Q: What does hybrid DFT (HSE06) give for tetragonal BiYb2Cs2P in P4mm, #99?
A: The computed band-gap energy is 1.47 eV.

Task: estimate the DFT (r2SCAN) result for PbFCl-type praseodymium oxide chloride in P4/nmm, #129 (remark: 4f levels left out).
Answer: computed lowest direct bandgap 5.12 eV

Q: What does DFT (r2SCAN) give for rhombohedral AuPt2Fe in R-3m, #166?
A: The unscreened Drude plasma energy is 6.20 eV, the smallest principal Drude plasma energy ħω_p is 3.36 eV, the lowest volume plasmon energy Ep is 23.25 eV, the −ε′/ε″ (633 nm) is 0.65, the fraction of incident sunlight absorbed by an opaque specimen is 29 % and the visible light transmittance of a 10 nm film is 25 %.

Q: What does DFT (r2SCAN) give for tetragonal RhNb2Ta3 in P4/mmm, #123 (+1.5% (001) biaxial strain)?
A: The volume is 17.5 A^3/atom.

Q: What does DFT (r2SCAN) give for the (001) surface of B19 TiAu in Pmma (ending in Au over Ti)?
A: The E_vac − EF is 4.38 eV.

Q: What does r²SCAN with spin–orbit coupling give for K2LiBaBr5 in Cmc21?
A: The r2SCAN+SOC band gap is 4.82 eV.

Task: estimate the DFT (r2SCAN) result for MnAl in P4/nmm.
Answer: computed band-gap energy 0.00 eV

Q: What does DFT (PBEsol) give for Ta6Nb5Rh in Immm?
A: The volume is 17.2 A^3/atom.

Q: What does r²SCAN+U+rVV10 give for monoclinic NpCo2Cl8 in C2/c, #15?
A: The magnetization is 0.14 T.

Q: What does r²SCAN+rVV10 give for Na(110) on ZrO2(111) (baddeleyite structure) (remark: this method failed a lab check: a work of adhesion's change between two substrates)?
A: The interfacial cleavage energy is 0.64 J m-2, the work of adhesion (limited to the metal's work of cohesion) is 0.53 J m-2 and the Young–Dupré contact angle is 0 °.

Q: What does DFT (r2SCAN) give for orthorhombic Pt5Mn3 in Cmmm, #65?
A: The plasma energy ħω_p is 4.46 eV, the Fermi-surface rms average of vF is 5.12 ×10⁵ m/s, the ρ0 × λ is 14.2 ×10⁻¹⁶ Ω m², the minimum plasma frequency is 4.12 eV, the maximum plasma frequency is 4.76 eV and the figure of merit ρλ along the optimal transport axis is 12.4 ×10⁻¹⁶ Ω m².

Q: What does r²SCANh give for BaCaZnNSb in P21/m?
A: The computed band-gap energy is 1.08 eV.

Task: estimate the the study of a defect in HSE06 (with r²SCAN's lattice and size correction) result for a H interstitial defect (H_i) in tetragonal Al2CuAgTe4 in I-4, #82.
Answer: donor ionisation energy EC − ED calculated with HSE06 1.34 eV, HSE06 defect acceptor level above the VBM 0.79 eV, distance of the deepest charge transition level from the closer band edge, calculated with HSE06 0.79 eV and HSE06 formation energy of H_i⁺ at the VBM (H2 gas reference) 1.19 eV

Q: What does r²SCAN+rVV10 give for rhombohedral Y6Te3Se2 in R-3m, #166?
A: The bulk modulus is 68 GPa.

Q: What does DFT (r2SCAN) give for orthorhombic Ru2YGe3 in Cmcm, #63?
A: The ΔHf is -0.52 eV/atom.

Task: estimate the r²SCAN with HSE06's shift result for Ge–Te–S glass (27 at.% Ge, 38 at.% Te and 35 at.% S) (remark: a learned potential made the glass).
Answer: index of refraction at 1550 nm 3.103

Task: estimate the DFT (r2SCAN) result for hexagonal niobium disilicide.
Answer: dν/dP of the highest-wavenumber mode 3.2 cm-1/GPa, Grüneisen constant of the highest-frequency vibration 1.46, lowest Grüneisen parameter among modes from 50 cm-1 upward 0.4 and bulk modulus 182 GPa
In the lab, it shows a bulk modulus of 191.5 GPa (single crystal, resonant ultrasound spectroscopy).

Task: estimate the r²SCAN shifted to the HSE06 gap result for Sr3Sc2Ge3O12 in Ia-3d.
Answer: photon energy at which the direct absorption coefficient reaches 10 μm⁻¹ 6.76 eV, direct absorption coefficient at 589 nm 0.00 per μm and limiting efficiency of a 0.5-micrometre-thick solar cell based on the direct absorption spectrum 0.0 %

Q: What does Boltzmann equation in r²SCAN+rVV10 give for orthorhombic Pt7I8Br6 in Cmce, #64 (remark: relaxed again to a volume 8% smaller than its try's)?
A: The Wigner coherence term as a fraction of the total lattice thermal conductivity at 300 K (r2SCAN, Boltzmann transport) is 11.80 % and the mean phonon Γ/ω at 300 K (r2SCAN BTE) is 2.21 %.

Task: estimate the DFT (r2SCAN) result for rhombohedral CuNi4Co2 in R-3m, #166 (remark: the magnetic order is undecided).
Answer: site magnetic moment (max.) 2.00 μ_B, magnetization 1.01 T, absolute value of the spin polarization at EF 69 % and magnetic energy difference ΔE = E_other − EFM (lowest-energy other order) 1 meV per magnetic atom

Task: estimate the PBEsol+SOC result for hexagonal Co3HoB2 in P6/mmm, #191 (under uniaxial strain of +3% in the [11-20] direction).
Answer: highest spin moment of any atom 3.565 μ_B
Measurements on unstrained Co3HoB2 (phase not stated) find an ordered moment of 5.08 μB (for Ho, 4.5 K, neutron diffraction).

Task: estimate the DFT (LDA) result for tetragonal ordered Tl2Se2.5Te0.5 in I4/m, #87.
Answer: average DOS within approximately ±0.2 eV of the Fermi level 0.547 states/eV per atom

Task: estimate the DFT (r2SCAN) result for orthorhombic PbLi2GeO4 in Pmn2_1, #31.
Answer: hole mass parallel to the c-axis 0.72 m_0, a-axis hole effective mass 0.83 m_0 and b-axis hole effective mass 48 m_0

Task: estimate the DFT (r2SCAN) result for scheelite lithium yttrium fluoride.
Answer: lithium electric field gradient (Vzz) 0.111 ×10²¹ V/m², (Vxx − Vyy)/Vzz at the Li site 0.00, magnitude of the Li quadrupole coupling constant 0.108 MHz, highest ν_NQR(Li) 0.054 MHz, yttrium electric field gradient (Vzz) -3.01 ×10²¹ V/m² and (Vxx − Vyy)/Vzz at the Y site 0.00